BaLaAgS3 in Pnma by r2SCAN+rVV10 -> V/N 26 A^3/atom
NbRh in P4/mmm by SCAN -> V/N 16 A^3/atom; vs experiment: volume 15.38 Å³/atom (diffraction)